Computed values

According to r²SCAN, MnAu3 [P4/mmm] has an energy of formation of -0.21 eV/atom.

According to r²SCAN, Li1 S2 [P21/c] has a nearest neighbours (S–S) of 2.05 Å and a nearest neighbours (Li–S) of 2.49 Å.

According to r²SCAN, C2 Cd1 O6 Rb2 [R-3m] has a mean Bader charge (Rb) of 0.87 e, a mean Bader charge (Cd) of 1.48 e, a mean Bader charge (C) of 2.34 e and a mean Bader charge (O) of -1.32 e.

At the r2SCAN shifted to the HSE06 gap level, Ag2 Ga1 S4 Sc1 [I-4] shows an onset of direct absorption at 1 per μm of 3.15 eV, a calculated onset above band gap of 0.18 eV, an onset of direct absorption at 10 per μm of 3.35 eV, a direct absorption at 589 nm of 0.00 per μm and an efficiency of an ideal solar cell 0.5 μm thick by direct absorption of 2.9 %.

At the r²SCAN level, NiSi on a Si(111) substrate, with Mg segregation shows an interface energy of 1.06 J/m².

According to r²SCAN, Mg3Rh4Al [P4/mmm] has an elastic constant (C11) of 245 GPa, an elastic constant (C12) of 100 GPa, an elastic constant (C13) of 99.1 GPa, an elastic constant (C33) of 218 GPa, an elastic constant (C44) of 87.5 GPa and an elastic constant (C66) of 83.4 GPa.

At the r²SCAN level, BaCa2MgIn4 [R-3m] shows a quadrupole coupling size (Ca) of 1.22 MHz, a highest NQR line (Ca) of 0.262 MHz, a field gradient Vzz (Mg) of -1.07 ×10²¹ V/m², a field gradient's asymmetry (Mg) of 0.00, a quadrupole coupling size (Mg) of 5.16 MHz and a highest NQR line (Mg) of 1.55 MHz.

At the r2SCAN+rVV10 level, Au1 F6 Rh1 [C2/m] shows an energy above hull of 102 meV/atom, a cohesive energy of 3.26 eV/atom, a density of 6.75 g/cm³ and a formation energy with spin-orbit coupling of -1.402 eV/atom.

According to r2SCAN+rVV10, a Ba1 Tl2(10-12) slab [P63/mmc] has a work function of 2.86 eV.

According to r2SCAN+rVV10 shifted to the HSE06 gap, Cl8 Pa2 S1 [C2/m] has a calculated onset above band gap of 0.01 eV, an onset of direct absorption at 10 per μm of 2.71 eV, a direct absorption at 589 nm of 0.00 per μm and an efficiency of an ideal solar cell 0.5 μm thick by direct absorption of 9.3 %.

According to r2SCAN+rVV10, Ba2 Gd1 In1 Se5 [Cmc21] (300 K) has a median speed (heat carriers along the worst direction) of 1.2 km/s and a median lifetime (heat carriers along the worst direction) of 22 ps.

At the r²SCAN level, the Pt_Nb defect (site 1 of 2) in beta-BiNbO4 (1-in-4 replacement) shows a calculated widest gap near the Fermi level of 1.777 eV and a calculated gap between filled and empty levels of 0.000 eV. When undoped BiNbO4 (P-1) is measured, the band gap is 3.36 eV (powder, diffuse reflectance).

At the r²SCAN level, a Rb2 Se5 V1(001) slab [C2] (4.9 Å thick layer) (remark: not the ground state) shows a surface energy of 0.19 J/m2.

According to r²SCAN, Ni12Pd2Si7 [P-6] has a resistivity times mean free path along worst axis of 19.9 ×10⁻¹⁶ Ω m².

According to r²SCAN, Fe1 Sn2 [I4/mcm] has an electrons per atom (filled shells, Fe 3d) of 6.8, a band centre from the Fermi level (filled shells, Fe 3d) of -2.61 eV, an electrons per atom (filled shells, Sn 5s) of 1.5, a band centre from the Fermi level (filled shells, Sn 5s) of -7.31 eV, an electrons per atom (filled shells, Sn 5p) of 2.6 and a band centre from the Fermi level (filled shells, Sn 5p) of -3.83 eV.

At the PET-OMat-S (machine-learned potential) level, C5 Nb2 V1 W2 [P3m1] shows a bulk modulus of 312 GPa.

At the r²SCAN level, LiH2C5O4 [P-1] shows a bulk over shear modulus of 1.63, a longitudinal sound speed of 4.39 km/s, a transverse sound speed of 2.55 km/s, a mean sound speed of 2.83 km/s, a Debye temperature of 385 K and a minimum lattice thermal conductivity of 1.1 W/(m K).

According to r²SCAN, As3 Bi1 Pd4 [Imm2] has a reflectance (450 nm) of 58 %, a reflectance (550 nm) of 61 %, a reflectance (633 nm) of 62 % and a reflectance (650 nm) of 63 %.

At the r2SCAN+D3(BJ) level, the H_i× defect in Pt1 S1 Se3 Ta1 [P3m1] (24-atom cell, chemical potentials of the pure elements) shows a defect formation energy of 0.27 eV.

At the r²SCAN level, Ba2 Pt4 Sn3 Sr1 [P-4m2] shows an interband ε2 (0.5 eV) of 72, an interband ε2 (0.75 eV) of 41, an interband ε2 (1 eV) of 24, an interband ε2 (1.25 eV) of 16, an interband ε2 (1.5 eV) of 19 and an interband ε2 (2 eV) of 11.

According to r2SCAN+rVV10, C6H15N3OP2 [P-3] has an elastic constant (C15) of 1.8 GPa.

At the r²SCAN level, Al1 Au2 Mg1 [P63/mmc] shows a permittivity at 633 nm (ε1) of -3.0 and a permittivity at 633 nm (ε2) of 21.

At the r²SCAN level, Al3 Y2 Zn4 [Cmce] shows a states at the Fermi level of 0.47 per eV per atom.

According to MACE-MPA-0 (machine-learned potential), Mn2CoAl3 [P4/mmm] has a lowest optical phonon at the zone centre (negative if imaginary) of 136.2 cm⁻¹.

According to r2SCAN with HSE06 band edges, the C_O defect in Bi4 O7 [P-1] (2i site, fractional coordinates 0.11, 0.91, 0.77, in equilibrium with the competing phases the host would decompose into) (remark: further charges may be stable) has a formation energy with Fermi level at valence band top (charge +2) of 3.91 eV, a formation energy with Fermi level at valence band top (charge +1) of 4.82 eV and a formation energy with Fermi level at valence band top (charge 0) of 5.83 eV.

According to r²SCAN, a Mg2 Mn1 Pd6(110) slab [P42/mnm] has a surface energy of 1.51 J/m2.

At the r²SCAN level, Si0.77Mg0.13Al0.1O1.82 glass (remark: a learned potential made the glass) shows a formation energy of -2.924 eV/atom.

According to GGA-PBEsol, LaAuSb2 [P4/nmm] (remark: doubtful) has a density of states within about 0.2 eV of the Fermi level of 0.302 states/eV per atom.

At the HSE level, Ge5 Se6 [C2/m] shows a calculated band gap of 0.00 eV.

At the r²SCAN level, N2 Sc1 Ti1 [R-3m] shows a resistivity times mean free path along worst axis of 9.90 ×10⁻¹⁶ Ω m².

According to r2SCAN+rVV10, Ac2 Pa1 S6 Tl1 [R3] has an energy above hull of 79 meV/atom, a cohesive energy of 5.45 eV/atom, a density of 5.89 g/cm³ and a formation energy with spin-orbit coupling of -1.905 eV/atom.

At the r²SCAN level, Ag1 Au2 Y5 [I4/mcm] shows a nearest neighbours (Y–Au) of 2.97 Å and a nearest neighbours (Y–Ag) of 3.19 Å.